Calculated properties

We ran r2SCAN meta-GGA on delafossite CuGaO2 [R-3m] and found that its volume is 10.9 Å³/atom. Experiment gives it a volume of 11.32 Å³/atom (diffraction). We ran HSE12 on rhombohedral Ti$_{3}$Mo$_{2}$Si$_{2}$C$_{7}$ [R3m, rhombohedral] ((0001)-plane biaxial strain: -0.75%) and found that its volume is 11.9 Å³/atom.